First-principles data

| Crystal | Space group | System | Theory | Result | observed |
|---|---|---|---|---|---|
| monoclinic KLaPdO3 | C2/m, no. 12 | - | GGA-PBE | net moment 0.00 μB/atom | - |
| half-Heusler yttrium platinum antimonide | - | - | r2SCAN meta-GGA | density 9.44 g/cm³; energy above competing phases -173 meV/atom; cohesive energy 5.47 eV/atom | - |
| hexagonal LiO | P63/mmc | -1.5% biaxial strain in the (11-20) plane | AM05 | calculated band gap 2.19 eV | unstrained LiO (P63/mmc): optical gap 3.0 eV (powder, 295 K, UV/Vis diffuse reflectance) |
| orthorhombic CsEuF3 | Pnma, no. 62 | - | r2SCAN meta-GGA | density 5.26 g/cm³; energy above competing phases 15 meV/atom; cohesive energy 4.68 eV/atom; states at Fermi level 0.07 per eV per atom | - |
| cubic VFeIrBe | F-43m, no. 216 | - | r2SCAN meta-GGA | net moment 0.00 μB/atom | - |
| Lu2MgSe4 | C2/m | - | r2SCAN+rVV10 | density 6.60 g/cm³; cohesive energy 5.01 eV/atom | - |
| tetragonal BaIn2Po4 | I-4, no. 82 | - | r2SCAN+rVV10 | energy of formation -0.70 eV/atom | - |
| tetragonal rhodium dioxide | P4_2/mnm, no. 136 | same cell size and shape as IrO2 | WC | density of states within about 0.2 eV of the Fermi level 0.633 states/eV per atom | - |
| Na5Zr2F13 | C2/m | - | r2SCAN meta-GGA | net moment 0.00 μB/atom | - |
| orthorhombic CeIr4PtSi2 | Immm, no. 71 | - | r2SCAN meta-GGA | density 15.07 g/cm³; energy above competing phases 19 meV/atom; cohesive energy 6.74 eV/atom; states at Fermi level 0.53 per eV per atom | - |
| orthorhombic Hf3MoTc2Ge3 | Amm2, no. 38 | - | r2SCAN meta-GGA | logarithmic mean energy of the phonons that couple in r2SCAN 15.2 meV; London penetration depth without defects in r2SCAN 106 nm; coherence length without defects in r2SCAN 471 nm; product of λ and the phonons' mean square energy in r2SCAN 139 meV² | - |
| tetragonal NaBiFe2O5 | P4/mmm, no. 123 | - | r2SCAN+U | calculated least direct gap 2.37 eV | - |